Calculated properties

At the GW (G₀W₀@PBE) level, 2H-aluminum nitride shows a calculated direct band gap of 5.715 eV. Experiment gives AlN (P63mc) a band gap of 6.1 eV.

At the DFT-LDA level, MgZnSe2 [P3m1] shows a calculated direct band gap of 1.589 eV.

At the GGA-PBE level, InGaN2 [#26] (uniaxial strain ∥ [010]: +0.75%) shows a calculated direct band gap of 0.545 eV. When In0.5Ga0.5N (alloy, wurtzite, P63mc) is measured, the band gap is 1.75 eV (film, 295 K, optical absorption).

According to WC, MgZnO2 [#187] (-2% isotropic strain within the (0001) plane) has a calculated direct band gap of 1.948 eV. In experiments on MgZnO2 (alloy, P63mc), the band gap is 4.5 eV (film).

According to PBE+D3, wurtzite GaN [P63mc] (+0.8% biaxial strain in the (11-20) plane) has a calculated direct band gap of 1.679 eV. When unstrained GaN (hexagonal, P63mc) is measured, the band gap is 3.4 eV.

At the GGA-PBEsol level, MgCdSe2 [#160] (using the MgZnSe2 cell parameters) shows a calculated direct band gap of 1.525 eV.

At the GGA-PBEsol level, a 2D sheet of SnPtSe4 (+1% in-plane biaxial strain) shows a calculated direct band gap of 1.289 eV.

According to r²SCAN+rVV10, Li4HfCO6 [#5] has a calculated direct band gap of 5.021 eV.